DFT (r2SCAN) run on HoPdZn (space group P-62m) (remark: metallic, and in good metals electrons carry most of the heat) finished: bulk over shear modulus = 3.73, longitudinal sound speed = 3.73 km/s, transverse sound speed = 1.66 km/s, mean sound speed = 1.87 km/s, Debye temperature = 208 K, minimum lattice thermal conductivity = 0.55 W/(m K)
DFT (r2SCAN) run on Ga2Te5 (space group I4/m) finished: static permittivity = 22
DFT (r2SCAN) run on Ba3In2O6 (space group I4/mmm), -0.8% isotropic strain within the (001) plane finished: refractive index at 589 nm = 2.372, extinction coefficient at 589 nm = 0.118, refractive index at 193 nm = 2.402, extinction coefficient at 193 nm = 0.797
DFT (r2SCAN) run on Bi2InSe4Cl (space group C2/m) (remark: doubtful: it relaxed to a cell whose proportions differ from the given one's by over 8%) finished: volume = 28 Å³ per atom
DFT (r2SCAN) run on Cs2CdSbH (space group P21/m) finished: mean distance from the Sb site to its 2 nearest neighbours = 2.799 Å
r2SCAN+rVV10 run on C8H4Br6 (space group P21/c) finished: electron mass (at 12° from the normal to the bc plane) = 1.4 m_e, electron mass (along b) = 2.7 m_e, electron mass (at 12° from c) = 3.2 m_e
DFT (r2SCAN) run on ordered Hf0.5Zr1.5Sn (space group P-4m2) finished: resistivity times mean free path along worst axis = 52.5 ×10⁻¹⁶ Ω m²
DFT (r2SCAN) run on ScMgAu2Si2 (space group P-6m2) finished: states at the Fermi level = 0.30 per eV per atom
DFT (r2SCAN) run on TiZn5 (space group Cmmm) finished: resistivity times mean free path along worst axis = 20.6 ×10⁻¹⁶ Ω m²
r2SCAN+U run on GaUBr5 (space group C2/c) finished: field gradient Vzz (Ga) = 1.92 ×10²¹ V/m², field gradient's asymmetry (Ga) = 0.08, quadrupole coupling size (Ga) = 7.93 MHz, highest NQR line (Ga) = 3.97 MHz
r2SCAN-L run on Sn2CuIn (space group P4/mmm) (remark: doubtful: it includes the strain energy of another functional's geometry) finished: energy of formation = 0.3 eV per atom
SevenNet-0 (machine-learned potential) run on Mg2Cu3As (space group R-3m) finished: energy of formation = -0.2 eV per atom
DFT-PBEsol run on Y2OsPt3Si4 (space group P-4m2) finished: bulk modulus = 182 GPa
DFT (r2SCAN) run on Cr2Ni3Rh3 (space group Pmmm) finished: interband ε2 (3 eV) = 18, interband ε2 (5 eV) = 5.2
r2SCAN + spin-orbit coupling run on Cu2BeGeTe4 (space group I-4), electrons (remark: The undoped crystal's own electrons and holes change the coefficient by 10 μV/K or more up to 10¹⁹ per cm³ at 300 K, up to 10¹⁹ at 600 K and up to 10²⁰ at 900 K, and the second set's often at heavier doping and lower temperature too. Those values hang on the gap, and on giving electrons and holes the same relaxation time. r2SCAN usually makes a gap too narrow. HSE06 gives these bands a gap of 0.52 eV) finished: Seebeck coefficient at 900 K (doping 1e+18 per cm³) = -13 μV/K, Seebeck coefficient at 900 K (doping 1e+19 per cm³) = -33 μV/K, Seebeck coefficient at 900 K (doping 1e+20 per cm³) = -134 μV/K, Seebeck coefficient at 900 K (doping 1e+21 per cm³) = -84 μV/K
hybrid DFT (HSE06) run on HfZrO4 (space group Pc), Si on Hf's site next to W on Hf's site, an ordered alloy finished: binding energy (positive if they attract) (Si_Hf(+1) + W_Hf(+2) → Si_Hf–W_Hf(+3)) = 0.31 eV, binding energy (positive if they attract) (Si_Hf(0) + W_Hf(+2) → Si_Hf–W_Hf(+2)) = 0.70 eV, binding energy (positive if they attract) (Si_Hf(0) + W_Hf(+1) → Si_Hf–W_Hf(+1)) = 0.49 eV, binding energy (positive if they attract) (Si_Hf(0) + W_Hf(0) → Si_Hf–W_Hf(0)) = 0.08 eV, binding energy (positive if they attract) (Si_Hf(0) + W_Hf(-1) → Si_Hf–W_Hf(-1)) = 0.40 eV
HSE06 + spin-orbit coupling run on RhSi3P3 (space group P21), conduction electrons finished: highest power factor over relaxation time (300 K) = 17 ×10¹⁰ W/(m K² s), highest power factor over relaxation time (600 K) = 38 ×10¹⁰ W/(m K² s), highest power factor over relaxation time (900 K) = 51 ×10¹⁰ W/(m K² s)
r2SCAN+rVV10 shifted to the HSE06 gap run on C14H16N14Zn (space group C2/m) finished: refractive index at long wavelengths = 1.71, electronic permittivity = 2.91, refractive index at 589 nm = 1.74, birefringence at long wavelengths = 0.146, birefringence at 589 nm = 0.163, Abbe number = 32
DFT (r2SCAN) run on K3SmNb2O8 (space group P-3m1) finished: distance to the next valence band = 0.00 eV
DFT-PBEsol run on MoMnFeZn (space group F-43m), -1.5% isotropic strain within the (001) plane finished: orbital moment of the most magnetic element = 0.021 μB, energy relative to the unstrained cell = 4.391 meV/atom, mean in-plane stress, positive in tension = -3.732 GPa
hybrid DFT (HSE06) run on YTiNO2 (space group I212121) finished: computed band gap = 2.5 eV
r2SCAN+rVV10 run on C2/m NbSb2(001) on I41/a BaMoO4(001), fit 3 finished: shortest distance across = 1.98 Å, interface dipole = 0.358 eV
r2SCAN+rVV10 run on Fr2Li2P2S6 (space group C2/m) finished: distance to the next valence band = 0.21 eV
DFT (r2SCAN) run on La2RuGe (space group P21/m) finished: plasma frequency = 2.79 eV, rms Fermi velocity = 3.23 ×10⁵ m/s, resistivity times mean free path = 21.8 ×10⁻¹⁶ Ω m², lowest plasma frequency = 2.15 eV, highest plasma frequency = 3.19 eV, resistivity times mean free path along best axis = 17.3 ×10⁻¹⁶ Ω m²
PET-MAD-S 1.6 (machine-learned potential) run on BaAuIn3 (space group I4mm) finished: shear modulus (Hill average) = 22.22 GPa, Young's modulus (Hill average) = 58.41 GPa, elastic constant C11 = 80.74 GPa, elastic constant C12 = 24.37 GPa, elastic constant C13 = 48.48 GPa, elastic constant C33 = 72.61 GPa
DFT (LDA) run on Mg2Sn5(101) (space group P4/mbm), 7.7-Å-thick slab finished: computed band gap = 0.0 eV
DFT (r2SCAN) run on Cd31VSe32 (space group C2/m) finished: energy of formation = -0.7 eV per atom
r2SCAN+rVV10 run on ordered BiSeI0.5Cl0.5 (space group P3m1) finished: computed band gap = 1.3 eV
DFT (r2SCAN) run on Zr5NbRu6 (space group Immm) finished: electrons per atom (filled shells, Zr 4d) = 2.9, band centre from the Fermi level (filled shells, Zr 4d) = -3.19 eV, electrons per atom (filled shells, Nb 4d) = 4.0, band centre from the Fermi level (filled shells, Nb 4d) = -3.31 eV, electrons per atom (filled shells, Ru 4d) = 7.4, band centre from the Fermi level (filled shells, Ru 4d) = -3.09 eV
GW (G₀W₀@HSE06) run on α-SnSe finished: computed band gap = 1.2 eV [measured: band gap = 0.8 eV (orthorhombic layered (GeS type), single crystal, 300 K, optical reflectance)]
r2SCAN with HSE06 band edges run on chalcopyrite ZnSiAs2, As(Si), growth conditions most conducive to defect formation finished: formation energy with Fermi level at valence band top (charge +1) = 0.08 eV, formation energy with Fermi level at valence band top (charge 0) = 1.08 eV, formation energy with Fermi level at valence band top (charge -1) = 2.51 eV
DFT (r2SCAN) run on Al2V3S6 (space group P-31c) finished: shear modulus = 55 GPa, Young's modulus = 138 GPa